Simulation summary

PET-OMat, quasi-harmonic to first order (on a structure that the potential relaxed and DFT didn't) predicts that NaCa2Al3 in P63/mmc has an average linear thermal expansion coefficient at 300 K (machine-learning potential) of 24.7 ppm/°C, a MLIP-predicted coefficient of thermal expansion α$_a$ at 300 K of 33.2 ppm/°C, a b-axis CTE at 300 K (ML potential) of 33.2 ppm/°C and an axial thermal expansivity (1/c)(dc/dT) at 300 K from an ML potential of 7.8 ppm/°C.

GW (G₀W₀@PBE) predicts that rock-salt RbBr in Fm$\bar{3}$m, No. 225 has a calculated E$_g$ of 6.8 eV. Experiment gives RbBr (Fm-3m) a band gap of 7.2 eV (rock salt, mostly low-temperature values).

PBEsol predicts that SrCd2As2 in P-3m1 has a lowest optical phonon frequency at Γ (imaginary shown as negative) of 61.60 cm⁻¹, an orientation-averaged phonon thermal conductivity at 300 K of 2.830 W/(m·K), a phonon thermal conductivity κ$_{ph}$ in the plane normal to c at 300 K of 3.122 W/(m·K), a c-axis component of the lattice thermal conductivity tensor at 300 K of 2.246 W/(m·K) and an isotropic average of the lattice thermal conductivity tensor at 300 K in the absence of isotopic disorder of 2.850 W/(m·K).

PBEsol predicts that BaPb2As2 in P-3m1 has a Voigt–Reuss–Hill shear modulus of 7.51 GPa, a Young's modulus (Voigt–Reuss–Hill average) of 21.10 GPa, an elastic stiffness constant C$_{11}$ of 56.19 GPa, an elastic stiffness constant C$_{12}$ of 51.44 GPa, an elastic stiffness constant C$_{13}$ of 26.10 GPa and an elastic stiffness constant C$_{33}$ of 37.80 GPa.

PBEsol predicts that Al$_2$InPAs$_2$ in I$\bar{4}$m2, No. 119 (remark: doubtful) has a low-frequency dielectric constant of 13.

HSE06 gives AuNaO$_2$ in C2/m, No. 12 a calculated minimum direct band gap of 3.49 eV, a mass per unit volume of 7.70 g cm⁻³ and an energy relative to competing phases of -107 meV atom⁻¹.

HSE06+D3 gives PtI$_2$ in I4$_1$/a, No. 88 a calculated minimum direct band gap of 2.16 eV and a mass per unit volume of 8.21 g cm⁻³. In experiments on PtI2 (P21/c), the density is 7.65 g/cm³.

LDA predicts that a Zn atom occupying a Ni lattice site in NiTiSi$_2$ in Pmmm, No. 47 (sublattice concentration 1/8) has a density of states within about 0.4 eV of the Fermi energy of 0.470 states/eV per atom.

r²SCAN+rVV10 gives Al$_2$RhLi(111) in Fm$\bar{3}$m, No. 225 a workfunction of 3.4 eV.

PBE gives CrCsF$_4$ in P$\bar{6}$2m, No. 189 a mass per unit volume of 3.98 g cm⁻³, an energy relative to competing phases of -23 meV atom⁻¹ and a crystal binding energy relative to isolated atoms of 4.35 eV atom⁻¹.

PET-OMAD-S (machine-learned potential) gives Cd$_2$SrGe$_2$ in I4/mmm, No. 139 an elastic stiffness constant C$_{44}$ of 15.07 GPa, a ν$_{VRH}$ of 0.343, a polycrystalline longitudinal sound velocity of 3.334 km/s, a transverse sound velocity v$_t$ of the polycrystalline aggregate of 1.629 km/s and a θ$_D$ from elastic constants of 190.9 K.

r²SCAN+rVV10 gives Al$_{10}$Sr$_2$Rb$_3$Ge$_2$ in I4/mmm, No. 139 a mass per unit volume of 2.83 g cm⁻³, an energy relative to competing phases of 21 meV atom⁻¹, a crystal binding energy relative to isolated atoms of 3.28 eV atom⁻¹ and a DOS at E$_F$ of 0.28 per eV per atom.

r²SCAN+U gives V$_3$O$_4$ in I4$_1$md, No. 109 a volume of 11 Å³ per atom.

r²SCAN+rVV10 gives TiCu$_2$Na$_2$S$_4$ in P4$_2$/mcm, No. 132 a formation energy per atom of -1.1 eV atom⁻¹.

an independent-particle absorption spectrum (r²SCAN+rVV10, shifted to HSE06's gap) gives cubic ScN an electronic contribution to the relative permittivity at the independent-particle level of 8.78, an IPA birefringence Δn(0) in the static limit of 0.000, a static refractive index in the independent-particle approximation of 2.96, a difference in optical absorption threshold between polarizations of 0.00 eV and a calculated absorption onset relative to the band gap of 1.09 eV. Measurements on it find a refractive index of 2.46. Measurements on ScN (Fm-3m) find an electronic permittivity of 8.3 (film, spectroscopic ellipsometry).

r²SCAN+rVV10 gives KMnHO in Cmce a largest site-resolved magnetic moment of 3.25 μ_B, a μ_0M_s of 0.00 T and an E(lowest non-FM order) − E(FM) of -402 meV per magnetic atom.

HSE06 predicts that NbBrF$_8$ in C2, No. 5 has a calculated minimum direct band gap of 5.42 eV.

r²SCAN predicts that MgRa$_2$PoO$_6$ in Fm$\bar{3}$m, No. 225 has a volume of 15 Å³ per atom.

r²SCAN predicts that EuCO3 in Pnma has a mass per unit volume of 5.49 g cm⁻³ and a crystal binding energy relative to isolated atoms of 6.06 eV atom⁻¹.

r²SCAN predicts that NiAuC$_3$N$_3$ in P2$_1$/m, No. 11 has a magnetic moment per atom of 0.0 μB per atom.

r²SCAN gives FeMnTc$_4$Ge$_2$ in P4/mmm, No. 123 a largest site-resolved magnetic moment of 2.91 μ_B, a μ_0M_s of 0.00 T, a magnitude of the spin polarisation P at the Fermi energy of 0.0 % and an E(lowest non-FM order) − E(FM) of -11.1 meV per magnetic atom.

PBE gives AlNbRh$_2$ in Fm$\bar{3}$m, No. 225 a formation energy per atom of -0.6 eV atom⁻¹.

r²SCAN predicts that Al$_7$Ca$_4$Sr$_3$ in R$\bar{3}$m, No. 166 has a magnetic moment per atom of 0.0 μB per atom.

r²SCAN+rVV10 gives RbFe2Se3 in Cmcm a largest site-resolved magnetic moment of 3.18 μ_B, a μ_0M_s of 0.00 T and an E(lowest non-FM order) − E(FM) of -470 meV per magnetic atom.

r²SCAN+U gives MnF2 in P21/c a maximum altermagnetic spin splitting of 0.15 eV, a mean altermagnetic band splitting of 0.025 eV and an energy by which the lowest altermagnetic ordering is favored over its best non-AM competitor of 0.5 meV per magnetic atom.

PBEsol+D3(BJ) gives zinc-blende BP (-4.5% equibiaxial strain in (111)) a calculated E$_g$^dir of 2.524 eV. Experimentally, BP (F-43m) has a smallest direct gap of 4.25 eV (film, photo- and electroreflectance).

r²SCAN+rVV10 gives SnGe$_5$Se$_2$Te$_4$ in Cm, No. 8 a calculated E$_g$ of 0.5 eV.

r²SCAN predicts that Pt$_2$OsTi in P4/mmm, No. 123 has a mass per unit volume of 17.78 g cm⁻³, a crystal binding energy relative to isolated atoms of 6.70 eV atom⁻¹ and a DOS at E$_F$ of 0.499 per eV per atom.

r²SCAN+rVV10 predicts that CrLiRb$_2$Br$_6$ in P$\bar{3}$m1, No. 164 has a largest site-resolved magnetic moment of 2.84 μ_B, a μ_0M_s of 0.00 T and an E(lowest non-FM order) − E(FM) of -3 meV per magnetic atom.

r²SCAN+U gives TiCoO$_3$ in R3c, No. 161 a mass per unit volume of 4.99 g cm⁻³ and an energy relative to competing phases of 19 meV atom⁻¹. Experimentally, TiCoO3 (R-3) has a density of 5 g/cm³.

DD-RSH-CAM with spin-orbit coupling predicts that SnSrN$_2$ in I$\bar{4}$2d, No. 122 has a calculated E$_g$ of 2.6 eV.

r²SCAN predicts that SnCeSrBaO$_6$ in F$\bar{4}$3m, No. 216 has a mass per unit volume of 6.23 g cm⁻³, an energy relative to competing phases of 45 meV atom⁻¹ and a crystal binding energy relative to isolated atoms of 5.73 eV atom⁻¹.